DFT results

According to an estimate of Ce³⁺'s light (r2SCAN+U ΔSCF and a learned potential's force constants), Ba1 F1 Gd1 O2 (Imma) has an estimated Stokes shift of Ce³⁺ of 0.24 eV and an estimated width of each of Ce³⁺'s two emission bands at 300 K of 210 meV. At the an estimate of Ce³⁺'s light (PBEsol ΔSCF and a learned potential's force constants) level, LiLaAlPN4 (I-4) shows an estimated Stokes shift of Ce³⁺ of 0.20 eV and an estimated width of each of Ce³⁺'s two emission bands at 300 K of 186 meV. At the an estimate of Ce³⁺'s light (r2SCAN+U ΔSCF and a learned potential's force constants) level, Sr3SiO5 (P4/ncc) (site: Sr1) shows an estimated Stokes shift of Ce³⁺ of 0.37 eV and an estimated width of each of Ce³⁺'s two emission bands at 300 K of 246 meV.